DFT-r2SCAN gives SrCoPdGa (Pmm2) (1/1 superlattice) a magnetization M of 0.3 μB/atom.
DFT-r2SCAN predicts that SrScIn2 (P4/mmm) has a calculated E_gap of 0.0 eV.
DFT-r2SCAN gives CsTh2(PO4)3 (C2/c) a bulk elastic modulus of 98 GPa.
GFN1-xTB (tight binding) gives Ti3N (P6322) a lowest optical phonon frequency at Γ (imaginary shown as negative) of 161.7 cm-1.
DFT-HSE06 predicts that Cu_i in glassy Hf33.33O66.67 (remark: this method failed its lab check; a learned potential made the glass) has a standard deviation over sites of the +3/+2 transition level above the valence band edge of 0.32 eV, a standard deviation over sites of the +2/+1 transition level above the valence band edge of 0.31 eV, a standard deviation over sites of the +1/0 transition level above the valence band edge of 0.32 eV, a standard deviation over sites of the 0/-1 transition level above the valence band edge of 0.13 eV and a standard deviation over sites of the +1/-1 transition level above the valence band edge of 0.16 eV.
DFT-r2SCAN predicts that RbNa2LiH4 (Cmcm) has an electron effective mass m_e* along the b direction of 0.52 m₀, a conduction-band effective mass along a of 0.67 m₀ and an electron m* (∥ c) of 0.77 m₀.
rVV10 predicts that HfNbS4 (P2/m) has a heat of formation of -1.4 eV per atom.
DFT-r2SCAN predicts that Y8Pd2Cu (C2/m) has a μ_0M_s of 0.019 T and a spin polarization P at the Fermi energy of -7 %.
DFT-r2SCAN predicts that K dissolved in Ag at 400 K has a free energy change per solute atom on segregation from the bulk to grain boundaries of -0.838 eV, a segregation energy at the most favorable site of -0.980 eV and a lattice volume expansion per solute atom of 15.1 Å3.
an estimate of Ce³⁺'s light (r²SCAN+U ΔSCF and a learned potential's force constants) predicts that BaCa2Si3O9 (P-1) has an estimated Ce³⁺ Stokes shift of 0.20 eV and an estimated bandwidth of each component of the Ce³⁺ emission doublet at room temperature of 186 meV.
r²SCAN+U predicts that ZnInMoO4 (Imma) (at a temperature of 300 K) has a grain-interior phonon thermal conductivity parallel to a at 100 nm grain size of 9.6 W/m-K, a lattice thermal conductivity κ_L of an individual 100 nm crystallite along the b axis of 7.9 W/m-K and a single-grain lattice thermal conductivity κ_l (c axis, 100 nm grain) of 8.7 W/m-K.
DFT-r2SCAN predicts that BaSrCd2F8 (I-4) has a volume per atom of 16 A^3/atom.